rhombohedral Al4C3 (R-3m): theory against experiment

Bulk modulus. Measurements give 233 GPa. Calculations give 171 GPa with r2SCAN, 161.6 GPa with PET-OMAD-S (machine-learned potential), 165.5 GPa with PBEsol, 174 GPa with r2SCAN+D4, 158.2 GPa with SevenNet-0 (machine-learned potential), 159 GPa with PBE and 173 GPa with r2SCAN+rVV10.

Band gap. Measurements give 3.0 eV (approximate value), 2.3 eV (single crystal, optical absorption) and 2.0 eV (approximate value). Calculations give 1.68 eV with r2SCAN+rVV10, 1.32 eV with PBE, 1.23 eV with revTPSS, 2.40 eV with GW (G0W0 from r2SCAN), 2.01 eV with mBJ, 2.16 eV with HSE06, 1.25 eV with PBEsol+D3(BJ), 2.17 eV with RS-DDH, 2.15 eV with HSEsol, 1.36 eV with vdW-DF3-opt1, 2.46 eV with evGW0, 1.69 eV with r2SCAN, 2.12 eV with GW (G0W0 from PBEsol) and 2.85 eV with PBE0.

Formation energy. Measurements give -207.3 kJ/mol, or -0.3069 eV/atom (formation enthalpy, 298 K, solution calorimetry in hydrochloric acid), -223.4 kJ/mol, or -0.3308 eV/atom (formation enthalpy, powder, 298.15 K, oxygen bomb combustion calorimetry), -50 kcal/mol, or -0.31 eV/atom (formation enthalpy) and -51.6 kcal/mol, or -0.32 eV/atom (formation enthalpy, 298 K). Calculations give -0.242 eV/atom with PET-MAD-S 1.6+D3(BJ) (machine-learned potential), -0.177 eV/atom with HSE06, -0.114 eV/atom with PBEsol, -0.22 eV/atom with r2SCAN, -0.15 eV/atom with SevenNet-0+D3(BJ) (machine-learned potential), -0.134 eV/atom with MACE-MPA-0 (machine-learned potential), -0.145 eV/atom with PBE, -0.192 eV/atom with PBE0, -0.095 eV/atom with PET-OMAD-S+D3(BJ) (machine-learned potential), -0.14 eV/atom with LDA, -0.183 eV/atom with HSEsol, -0.3 eV/atom with the RPA on formation and cohesion (on r2SCAN's orbitals), -0.096 eV/atom with PET-OMAD-S (machine-learned potential) and -0.178 eV/atom with rev-vdW-DF2.

Lattice constant a. Experiment gives 3.33 Å (D7_1 type), 3.329 Å (D7_1), 3.339 Å (D71) and 3.338 Å (powder X-ray diffraction). Calculations give 3.331 Å with HSE06, 3.354 Å with PBE, 3.334 Å with r2SCAN, 3.339 Å with PBEsol and 3.312 Å with LDA.

Lattice constant c. Experiment gives 24.996 Å (D71). Calculations give 25.12 Å with PBE, 24.94 Å with HSE06, 24.77 Å with LDA, 24.99 Å with PBEsol and 24.92 Å with r2SCAN.

Entropy at 300 K. In the lab it is 88.97 J/(mol K) (standard entropy, powder, 298.15 K, third-law integration of adiabatic calorimetry from 18 K) and 89 J/(mol K) (standard entropy, trigonal, 298.15 K). Calculations give 88.76 J/(K mol Al4C3) with PBEsol and 91.7 J/(K mol Al4C3) with PET-OMAD-S (machine-learned potential).

Highest zone-center phonon (calculated without LO-TO splitting). Measurements give 864.4 cm⁻¹ (powder, Raman) and 864 cm⁻¹ (the highest of six Raman-active modes, at room temperature, by Raman spectroscopy, on a powder). Calculations give 836.4 cm⁻¹ with vdW-DF, 890.3 cm⁻¹ with HSE06, 900.8 cm⁻¹ with PBEsol0, 883.5 cm⁻¹ with PET-MAD-S 1.6+D3(BJ) (machine-learned potential), 844.6 cm⁻¹ with PBE, 880.2 cm⁻¹ with LDA, 857.6 cm⁻¹ with PBEsol, 693.1 cm⁻¹ with CHGNet 0.3.0 (machine-learned potential), 823.6 cm⁻¹ with SevenNet-l3i5 (machine-learned potential), 767.7 cm⁻¹ with MACE-MPA-0 (machine-learned potential), 845.1 cm⁻¹ with revPBE, 844.6 cm⁻¹ with PET-OMAD-S (machine-learned potential), 798.1 cm⁻¹ with MACE-MPA-0+D3(BJ) (machine-learned potential) and 883.5 cm⁻¹ with r2SCAN.